R-niobia, calculated at 300 K by DFT-r2SCAN => lattice thermal conductivity along the a axis 7.1 W/mK, b-axis lattice thermal conductivity 11 W/mK, c-axis lattice thermal conductivity 10 W/mK [measured: Nb2O5 (amorphous): thermal conductivity 1 W/(m K) (film, 298 K, before heating, picosecond thermoreflectance), thermal conductivity 1.1 W/(m K) (film, 298 K, after heating to 500 C, picosecond thermoreflectance)]
NiFeTeO6 in P42nm, no. 102, calculated at 300 K by r²SCAN+U => lattice component of thermal conductivity (κl) 13 W/mK, lattice thermal conductivity κ_pure of isotopically pure material 13 W/mK, κph with boundary scattering for 100 nm grains 8.5 W/mK, lattice thermal diffusivity 4.4 mm²/s, volumetric heat capacity at constant volume 2.93 MJ/(m³ K), heat-capacity-weighted mean anharmonic linewidth relative to frequency (%) 1.2
silver cobalt fluoride AgCo2F6 in P-1, no. 2, calculated at 300 K by r²SCAN+U => lattice component of thermal conductivity (κl) 3.2 W/mK, lattice thermal conductivity κ_pure of isotopically pure material 3.2 W/mK, κph with boundary scattering for 100 nm grains 2.8 W/mK, lattice thermal diffusivity 1.1 mm²/s, volumetric heat capacity at constant volume 2.85 MJ/(m³ K), heat-capacity-weighted mean anharmonic linewidth relative to frequency (%) 3.5
gallium aluminum arsenide GaAl2As3 in Cc, no. 9, calculated at 600 K by DFT-r2SCAN => lattice thermal conductivity along the a axis 18 W/mK, b-axis lattice thermal conductivity 17 W/mK, c-axis lattice thermal conductivity 18 W/mK
Ag3GeSe2S2 in C2, at 300 K by DFT-r2SCAN (remark: metallic, and in good metals electrons carry most of the heat; the lattice part leaves out scattering by electrons, so may be too high) => lattice component of thermal conductivity (κl) 0.71 W/mK, lattice thermal conductivity κ_pure of isotopically pure material 0.71 W/mK, κph with boundary scattering for 100 nm grains 0.54 W/mK, lattice thermal diffusivity 0.43 mm²/s, volumetric heat capacity at constant volume 1.63 MJ/(m³ K), heat-capacity-weighted mean anharmonic linewidth relative to frequency (%) 5.7
chalcopyrite zinc silicon arsenide in I-42d, no. 122, calculated at 300 K by DFT-r2SCAN => lattice component of thermal conductivity (κl) 22 W/mK, lattice thermal conductivity κ_pure of isotopically pure material 23 W/mK, κph with boundary scattering for 100 nm grains 7.8 W/mK, lattice thermal diffusivity 13 mm²/s, volumetric heat capacity at constant volume 1.74 MJ/(m³ K), heat-capacity-weighted mean anharmonic linewidth relative to frequency (%) 0.46 [measured: thermal conductivity 14 W/(m K) (300 K)]
CoGeO3 in C2/c, at 300 K by r²SCAN+U => lattice component of thermal conductivity (κl) 9.0 W/mK, lattice thermal conductivity κ_pure of isotopically pure material 9.1 W/mK, κph with boundary scattering for 100 nm grains 5.4 W/mK, lattice thermal diffusivity 3.2 mm²/s, volumetric heat capacity at constant volume 2.77 MJ/(m³ K), heat-capacity-weighted mean anharmonic linewidth relative to frequency (%) 1.5
barium zirconium oxide Ba6ZrO8 in Fm-3m, no. 225, calculated at 300 K by DFT-r2SCAN => lattice component of thermal conductivity (κl) 1.8 W/mK, lattice thermal conductivity κ_pure of isotopically pure material 1.8 W/mK, κph with boundary scattering for 100 nm grains 1.5 W/mK, lattice thermal diffusivity 1.0 mm²/s, volumetric heat capacity at constant volume 1.79 MJ/(m³ K), heat-capacity-weighted mean anharmonic linewidth relative to frequency (%) 6.3